DFT results

formula  symmetry  lab value  functional  remark  result
NiSc  Pm-3m, cubic  -  PBEsol  -  mean coefficient of linear thermal expansion at T = 300 K 12.22 ppm/°C; mode-averaged Grüneisen parameter at T = 300 K 1.667; Cp (300 K) 49.02 J/(mol K); entropy at 298.15 K 68.78 J/(mol K)
Mg2AgPtSb2  P-4m2, tetragonal  -  PBEsol  -  mean coefficient of linear thermal expansion at T = 300 K 12.97 ppm/°C; mode-averaged Grüneisen parameter at T = 300 K 1.716; Cp (300 K) 146.58 J/(mol K); entropy at 298.15 K 221.28 J/(mol K)
In2Si2O7  C2/m  -  PBEsol  -  mean coefficient of linear thermal expansion at T = 300 K 2.200 ppm/°C; mode-averaged Grüneisen parameter at T = 300 K 0.444; Cp (300 K) 189.5 J/(mol K); entropy at 298.15 K 189.5 J/(mol K)
WC-type MoP  -  -  PBEsol  -  mean coefficient of linear thermal expansion at T = 300 K 5.216 ppm/°C; mode-averaged Grüneisen parameter at T = 300 K 1.465; Cp (300 K) 42.78 J/(mol K); entropy at 298.15 K 41.06 J/(mol K)
LT-TiPtGe  -  -  PBEsol  -  mean coefficient of linear thermal expansion at T = 300 K 6.978 ppm/°C; mode-averaged Grüneisen parameter at T = 300 K 1.588; Cp (300 K) 69.96 J/(mol K); entropy at 298.15 K 91.05 J/(mol K)
alpha-AlF3  R-3c, rhombohedral  heat capacity 74.85 J/(mol K) (α, 298 K), standard entropy 66.44 J/(mol K) (298 K)  r2SCAN  -  mean coefficient of linear thermal expansion at T = 300 K 17.53 ppm/°C; linear thermal expansion coefficient perpendicular to the c axis at 300 K 25.45 ppm/°C; α_c at 300 K 1.687 ppm/°C; mode-averaged Grüneisen parameter at T = 300 K 0.710; Cp (300 K) 74.08 J/(mol K); entropy at 298.15 K 64.24 J/(mol K)
beta-PbF2  -  linear thermal expansion coefficient 29 10⁻⁶/K (cubic, single crystal), Grüneisen parameter 2.08 (fluorite, thermal expansion data), heat capacity 74.28 J/(mol K) (fluorite, 300 K), standard entropy 114.4 J/(mol K) (β, 298.15 K)  r2SCAN  -  mean coefficient of linear thermal expansion at T = 300 K 24.82 ppm/°C; mode-averaged Grüneisen parameter at T = 300 K 2.580; Cp (300 K) 74.82 J/(mol K); entropy at 298.15 K 109.92 J/(mol K)
rock-salt ScP  -  -  r2SCAN  -  mean coefficient of linear thermal expansion at T = 300 K 9.488 ppm/°C; mode-averaged Grüneisen parameter at T = 300 K 1.496; Cp (300 K) 44.84 J/(mol K); entropy at 298.15 K 46.28 J/(mol K)
ordered CoSi1.5Ge0.5  Pn-3m, cubic  -  r2SCAN  -  mean coefficient of linear thermal expansion at T = 300 K 9.143 ppm/°C; mode-averaged Grüneisen parameter at T = 300 K 1.815; Cp (300 K) 66.69 J/(mol K); entropy at 298.15 K 68.04 J/(mol K)
RhAu3  Pm-3m, cubic  -  r2SCAN  -  mean coefficient of linear thermal expansion at T = 300 K 14.09 ppm/°C; mode-averaged Grüneisen parameter at T = 300 K 2.977; Cp (300 K) 103.60 J/(mol K); entropy at 298.15 K 179.12 J/(mol K)
Ti4Ni3PtGe4  P-43m, cubic  -  r2SCAN  -  mean coefficient of linear thermal expansion at T = 300 K 7.693 ppm/°C; mode-averaged Grüneisen parameter at T = 300 K 1.526; Cp (300 K) 275.5 J/(mol K); entropy at 298.15 K 322.0 J/(mol K)
KSiH3  P2_1/m, monoclinic  -  PBEsol  doubtful  mean coefficient of linear thermal expansion at T = 300 K 58.04 ppm/°C; mode-averaged Grüneisen parameter at T = 300 K 1.522; Cp (300 K) 78.55 J/(mol K); entropy at 298.15 K 95.80 J/(mol K)
B1 YSb  -  -  r2SCAN  -  mean coefficient of linear thermal expansion at T = 300 K 10.35 ppm/°C; mode-averaged Grüneisen parameter at T = 300 K 1.469; Cp (300 K) 48.94 J/(mol K); entropy at 298.15 K 78.24 J/(mol K)
tetragonal zircon BiVO4  I4_1/amd, tetragonal  BiVO4 (monoclinic, C2/c): linear thermal expansion coefficient 4.664 10⁻⁶/K (ceramic, 298 to 508 K, dilatometry)  r2SCAN  -  mean coefficient of linear thermal expansion at T = 300 K 8.274 ppm/°C; linear thermal expansion coefficient perpendicular to the c axis at 300 K 5.679 ppm/°C; α_c at 300 K 13.46 ppm/°C; mode-averaged Grüneisen parameter at T = 300 K 1.356; Cp (300 K) 116.70 J/(mol K); entropy at 298.15 K 143.10 J/(mol K)
Li2HF  C2/m, monoclinic  -  PBEsol  doubtful  mean coefficient of linear thermal expansion at T = 300 K 30.54 ppm/°C; mode-averaged Grüneisen parameter at T = 300 K 1.393; Cp (300 K) 69.44 J/(mol K); entropy at 298.15 K 53.64 J/(mol K)
Co3PtSi8  Pm-3m, cubic  -  PET-OMAD-S (machine-learned potential)  -  mean coefficient of linear thermal expansion at T = 300 K 9.544 ppm/°C; mode-averaged Grüneisen parameter at T = 300 K 1.705; Cp (300 K) 259.3 J/(mol K); entropy at 298.15 K 259.1 J/(mol K)